AgRhS2 (R3m) by r²SCAN (remark: has imaginary modes; without LO-TO splitting) => ω_max(Γ) 384 1/cm
SrSn₂Br₆·5H₂O (C2/c) by r²SCAN+rVV10 => hull distance 8 meV atom⁻¹, atomisation energy per atom 3.50 eV/atom, mass per unit volume 3.76 g/cm^3, E_form (SOC) -1.190 eV/atom
C54 TiSi2 (Fddd), (110) surface, 6.2 Å film by r²SCAN+D3(BJ) => DOS near E_F (about ±0.2 eV) 0.442 states/eV per atom
wurtzite magnesium telluride, Hg(Mg) center, substitution level 1/18 by MACE-MPA-0 (machine-learned potential) => ΔE_sub 1.5 eV
MgCaZn3Se5 (Imm2) by r²SCAN => lowest zone-center optical phonon frequency (negative if imaginary) 25.70 1/cm, mean high-frequency relative permittivity 5.338, directionally averaged long-wavelength refractive index 2.310
beta-gallium oxide (C2/m), C(O)-C(O) associate by r²SCAN (remark: C_O–C_O(+4) may not be converged; the host may rearrange around C_O–C_O(+4)) => E(+4/+2) - E_VBM 0.66 eV
Hf₄SnSiC₂ (P6̄m2) by r²SCAN => bulk modulus B 159 GPa
MgSiN2 (R3m), on the lattice of MgGeN2 by GGA-PBEsol => calculated lowest direct band-gap energy E_dir 1.038 eV [observed: MgSiN2 (Pna21): smallest direct gap = 6.35 eV (film, optical transmittance)]
Tl₄PuS₄ (C2/m) by r²SCAN+rVV10 shifted to the HSE06 gap => n_b(589 nm) 3.06, refractive index n for 589 nm light polarised at 21° to the c axis 3.21, refractive index at 589 nm for light polarized at 11° to a 3.24
åkermanite-type Sr₂CoSi₂O₇, (110)-oriented surface, terminated by Sr over 2 O, from the bulk band edges by HSE => VBM depth below vacuum 4.8 eV
RbTlAu₂I₄ (I222) by r²SCAN => calculated bandgap 2.8 eV
PdPt3S8 (R-3m) by r²SCAN and r²SCAN+rVV10 => static dielectric constant 14